DFT results

Within HSE06, CaTiO₃ (0 0 1) (space group Cmcm, No. 63) (terminated by O over Ti₂O₂, from the bulk band edges) is found to have a surface IP of 7.26 eV.
Within r2SCAN+rVV10, ZrS₂ (0001) (space group P3̄m1, No. 164) is found to have a surface IP of 6.77 eV. Experimentally, ZrS2 (P-3m1) has a surface ionisation energy of 6.9 eV (single crystal, (001) face, photoemission threshold).
CsTlZn₂Sb₂ (112̄0) (space group P3̄m1, No. 164) (4.5 Å thick film) was studied in r2SCAN, where its surface IP equals 4.03 eV.
Within HSE06, the (100) surface of C12H8N4S4Zn (space group C2/c) (ending in S over CH, from the bulk band edges) is found to have a surface IP of 7.07 eV.
Within r2SCAN, Ba₂NdBiO₆ (0 0 1) (space group C2/m, No. 12) (terminated by a half-occupied layer of Bi over 2 O, from the bulk band edges) (remark: 4f levels left out) is found to have a surface IP of 4.53 eV.
Within r2SCAN, the (110) surface of Sr2CrN3 (space group P-1) (ending in Sr over 2 N, from the bulk band edges) (remark: The ionisation energy lies outside the usual range, so it may be wrong) is found to have a surface IP of 1.43 eV.
The (11-20) surface of MgIn2TiO6 (space group R3) (ending in 2 O over O, from the bulk band edges) was studied in r2SCAN, where its surface IP equals 7.34 eV.
Within r2SCAN, NaCl-type CdS (3 1 1) (terminated by a half-occupied layer of S over Cd, from the bulk band edges) is found to have a surface IP of 5.75 eV. Experimentally, CdS (P63mc) has a surface ionisation energy of 7.26 eV (photoemission).
Within HSE06, the (0 0 1) facet of In(SeO₃)(OH) (space group P1̄, No. 2) (terminated by 2 O over Se, from the bulk band edges) is found to have a surface IP of 8.09 eV.
Within r2SCAN, Ba₆SrZr(BO₃)₆ (101̄1) (space group R3̄, No. 148) (terminated by BO over SrO₂, from the bulk band edges) is found to have a surface IP of 6.15 eV.
An ultrathin sheet of TiCl₃ was studied in HSEsol (remark: doubtful: this k-mesh is coarse for a metal), where its IP equals 6.94 eV.
Within r2SCAN+rVV10, C₁₀H₁₇ (1 1 1) (space group P1̄, No. 2) is found to have a surface IP of 5.01 eV.
Within PBEsol, the (010) surface of BeGeN2 (space group Pna21) (8.9 Å film) is found to have a surface IP of 6.03 eV.
FeNbO₄ (1 0 0) (space group C2/m, No. 12) (terminated by O over Nb, from the bulk band edges) was studied in r2SCAN+U, where its surface IP equals 9.48 eV.
The (10-17) surface of Lu4Mg3O9 (space group R32) was studied in r2SCAN, where its surface IP equals 5.63 eV.
Within r2SCAN+D4, an ultrathin sheet of Ga₂Te₅ (space group C2/m, No. 12) (number of layers: 1) is found to have a surface IP of 5.14 eV.
An ultrathin sheet of Hf₂TiS₄Se₂ was studied in TPSS, where its IP equals 5.87 eV.
Within r2SCAN+rVV10, the (110) surface of zinc-blende BeSe (space group F-43m) is found to have a surface IP of 6.22 eV.
Within SCAN+rVV10, IrInO₄ (0 0 1) (space group P2/c, No. 13) (5.3 Å thick film) is found to have a surface IP of 6.00 eV.
The (110) surface of β-MgMoO4 (space group C2/m) (ending in O over O and Mg, from the bulk band edges) was studied in HSE06, where its surface IP equals 8.02 eV.
Within r2SCAN+rVV10, the (201) surface of Ag3VSe2S2 (space group Cmm2) (ending in V over 2 S, from the bulk band edges) is found to have a surface IP of 4.94 eV.
Within HSE06, BaNb₁₀SiO₁₉ (0001) (space group P6₃, No. 173) (terminated by a half-occupied layer of Ba over 3 O, from the bulk band edges) is found to have a surface IP of 5.05 eV.
Within HSE06, NaGaH₄ (0 1 0) (space group Cmcm, No. 63) (terminated by 2 H over NaGa, from the bulk band edges) is found to have a surface IP of 7.37 eV.
Within HSE06, CuAlSeS (1 1 1̄) (space group Cc, No. 9) (terminated by Cu over S, from the bulk band edges) is found to have a surface IP of 5.96 eV.
Within r2SCAN, the (10-1) surface of Li3Ba2TaN4 (space group C2/c) (ending in Ba over N, from the bulk band edges) is found to have a surface IP of 1.92 eV.
Within HISS, SrMgGe (0 0 1) (space group Pnma, No. 62) (16.9 Å thick film) is found to have a surface IP of 2.37 eV.
Within LDA, a (001) film of FeF2 (about 10 Å thick) (remark: not the ground state) is found to have an IP of 5.25 eV.
BeP₂ (0 0 1) (space group P4₁2₁2, No. 92) (17.0 Å thick film) was studied in HSE06, where its surface IP equals 5.89 eV.
RbPS₃ (1 1 0) (space group Immm, No. 71) (16.1 Å thick film) was studied in LDA, where its surface IP equals 5.15 eV.
Within LAK, SnGe₄Si (1 0 0) (space group I4̄m2, No. 119) (film thickness: 4.1 Å, termination: H) is found to have a surface IP of 4.84 eV.
Within r2SCAN, the (11-20) surface of Zn3Ge5Re4O6N10 (space group R3m) is found to have a surface IP of 5.34 eV.
HgIn₄P₄S (011̄20) (space group R3m, No. 160) (terminated by In₄P₄S over Hg, from the bulk band edges) was studied in r2SCAN+rVV10, where its surface IP equals 5.61 eV.